First-principles data

- K₃ReClF₆ in #127: r²SCAN electron mass (along c) 8.3 m_e
- Zn₃Al₂ in #166: r²SCAN absorption of a small sphere in water (400 to 700 nm) 3.3 μm²/μm³, absorption of a small sphere in water (700 to 1350 nm) 1.2 μm²/μm³
- Al₂Hf₅N₃(011̄5) in #166: r²SCAN surface energy 1.83 J/m²
- Na2Sn2S3 in Cm: r²SCAN+rVV10 shifted to the HSE06 gap refractive index at long wavelengths 2.59, electronic permittivity 6.68, refractive index at 589 nm 3.04, birefringence at long wavelengths 0.206, birefringence at 589 nm 0.366, onset of direct absorption at 1 per μm 2.07 eV
- Tb₂O₂S (terbium oxysulfide) in #164: r²SCAN hole mass (in the ab plane) 0.81 m_e, hole mass (along c) 4.7 m_e
- Ba₃NF₃(401̄) in #11: r²SCAN (remark: perhaps lowered by a distortion) surface energy 0.27 J/m²
- Sr₃Cu₂FeO₉ in #164: r²SCAN largest spin moment within a sphere 2.43 μB
- TlPbAlF6 in Imma: r²SCAN energy above hull 26 meV/atom, cohesive energy 4.53 eV/atom, density 6.31 g/cm³, formation energy with spin-orbit coupling -2.936 eV/atom
- CaRu₂O₆(112̄0) in #162, 7.8 Å film: PBEsol+DMFT largest lasting moment of a d shell in the paramagnet 0.539 μB, largest instantaneous moment of a d shell 1.703 μB, mass enhancement of the quasiparticles 1.456
- Rh₄BiP₃S₄ in #146: MACE-MPA-0+D3(BJ) (machine-learned potential) bulk modulus 166 GPa
- BaSr4Au2O8 in I4/mmm, N on O's site: r²SCAN with HSE06 band edges unpaired electrons (charge +1) 2, unpaired electrons (charge 0) 1, unpaired electrons (charge -1) 0.00
- TaRuNiCu in #119: MACE-MPA-0 (machine-learned potential) energy of formation -0.19 eV per atom
- Te₂Se in #186, sulfur incorporated on the selenium sublattice (SSe), in the growth that favours it most: r²SCAN+rVV10 with HSE06 band edges formation energy with Fermi level at valence band top (charge +2) 0.16 eV, formation energy with Fermi level at valence band top (charge +1) 0.86 eV, formation energy with Fermi level at valence band top (charge 0) 0.12 eV, formation energy with Fermi level at valence band top (charge -2) 2.27 eV
- CsTh2(PO4)3 in C2/c: r²SCAN strongest infrared line 1076 cm-1, strongest infrared line's intensity 2646 km/mol, total infrared intensity 15137 km/mol, highest polar longitudinal frequency 1181 cm-1
- Ba₂₁Al₄₀ in #157: r²SCAN density 3.91 g/cm³
- La₂MgGeO₆ in #148, antisite lanthanum on the magnesium sublattice (LaMg), in the growth that favours it most: r²SCAN with HSE06 band edges formation energy with Fermi level at valence band top (charge +1) 0.79 eV
- CuAgSbO3 in Pc, at 10 GPa: r²SCAN50+SOC calculated smallest direct gap 5.635 eV
- K2NiAs2 in Cmcm: r²SCAN volume 26.3 Å³ per atom [experiment: volume = 26.32 Å³/atom (diffraction)]
- SrMg₄Ge₃ in #123: SCAN density of states within about 0.2 eV of the Fermi level 0.126 states/eV per atom
- CoSnO₃ (cobalt metastannate) in #161: r²SCAN+U energy above hull 11 meV/atom, density 6.64 g/cm³, formation energy with spin-orbit coupling -1.658 eV/atom
- lithiophilite (LMP): r²SCAN+U rms displacement along one axis at 0 K (Li) 0.097 Å, rms displacement along one axis at 0 K (Mn) 0.044 Å, rms displacement along one axis at 0 K (P) 0.041 Å, rms displacement along one axis at 0 K (O) 0.058 Å
- GaRhF₆ in #148: GGA-PBEsol bulk modulus 49 GPa
- Ba2SeF2 in I4/mmm: GGA-PBEsol energy of formation -3.16 eV per atom
- B2 ScRh in Pm-3m: r²SCAN with spin–orbit coupling (remark: The undoped crystal's own electrons and holes change the coefficient by 10 μV/K or more up to 10²¹ per cm³ at 300 K, up to 10²¹ at 600 K and up to 10²¹ at 900 K, and the second set's often at heavier doping and lower temperature too. Those values, of which some even have their sign reversed, hang on the overlap, and on giving electrons and holes the same relaxation time) undoped conductivity over relaxation time (300 K) 400 ×10¹⁸ per Ω m s, undoped conductivity over relaxation time (600 K) 410 ×10¹⁸ per Ω m s, undoped conductivity over relaxation time (900 K) 420 ×10¹⁸ per Ω m s
- Sc₂O₂S (scandium oxysulphide) in #194, fluorine incorporated on the oxygen sublattice (FO), in the growth that favours it most: r²SCAN with HSE06 band edges (remark: further charges may be stable) formation energy with Fermi level in mid gap -0.40 eV
- YMgCu₁₀ in #47: r²SCAN mean Bader basin volume (Y) 15.1 Å³, mean Bader basin volume (Mg) 6.7 Å³, mean Bader basin volume (Cu) 14.7 Å³
- Mn₂Ga₂Si in #164, -2% biaxial strain in the (0001) plane: GGA-PBEsol volume 13.3 Å³ per atom
- BeZnS₂(112̄0) in #8, 3.6 Å film: HSE06+BSE binding energy of the lowest direct exciton 1.506 eV, energy of the lowest bright exciton 3.391 eV
- ZrTi₂ZnC in #123: r²SCAN mean Bader basin volume (Zr) 15.1 Å³, mean Bader basin volume (Ti) 12.0 Å³, mean Bader basin volume (Zn) 24.8 Å³, mean Bader basin volume (C) 14.5 Å³
- SrHoAgTe₃ in #11: r²SCAN+rVV10 hole mass (along b) 0.23 m_e, hole mass (at 16° from the normal to the bc plane) 1.1 m_e, hole mass (at 16° from c) 3.6 m_e
- Tl₃La₂CeS₆ in #12: r²SCAN+rVV10 shifted to the HSE06 gap refractive index at long wavelengths 2.32, electronic permittivity 5.39, refractive index at 589 nm 2.41, birefringence at long wavelengths 0.002, birefringence at 589 nm 0.004, Abbe number 21
- Co₇Ni in #225: r²SCAN field gradient Vzz (Ni) 0.00 ×10²¹ V/m²